Simulation summary

Formula & Space group & System & lab value & Method & Remark & Calculated bandgap energy [eV] \\
\hline
orthorhombic Sc$_{2}$GeP & Cmcm, orthorhombic & - & - & HSE06 & - & 0.00 \\
tetragonal Al$_{4}$RhCaSi$_{2}$ & P4/mmm, tetragonal & cell parameters taken from SrRhAl$_{4}$Si$_{2}$ & - & HSE12s & - & 0.00 \\
BaFe12O19 & P63/mmc & on the r2SCAN+U structure & - & CAM-B3LYP & - & 5.74 \\
orthorhombic VK$_{4}$P$_{2}$S$_{9}$ & Pna2$_{1}$, orthorhombic & - & - & HSE06 & - & 2.31 \\
triclinic Mn$_{2}$C$_{3}$O$_{9}$ & P-1, triclinic & - & - & HSE06 & - & 2.47 \\
trigonal Mg$_{2}$AgCs$_{3}$Br$_{9}$ & P-3m1, trigonal & - & - & HSE06 & - & 0.00 \\
Rb2SCl6 & Fm-3m & +1% uniaxial strain along [111], other dimensions held & - & r2SCAN & - & 2.32 \\
tetragonal GaInB$_{2}$N$_{4}$ & I-42m, tetragonal & under an applied pressure of 4.5 GPa & - & HSE06 & - & 3.40 \\
trigonal YSrCsBr$_{6}$ & P-31c, trigonal & - & - & HSE06 & - & 5.91 \\
rhombohedral Sm$_{3}$Pm$_{5}$N$_{8}$ & R-3m, rhombohedral & - & - & HSE06 & 4f levels left out & 0.63 \\
orthorhombic AgPd$_{4}$V & Pmmm, orthorhombic & - & - & r2SCAN & - & 0.00 \\
Ba2Cu2ZnO2Se2 & I4/mmm & - & band gap 2.22 eV (powder, diffuse reflectance) & HSE06 & - & 1.47 \\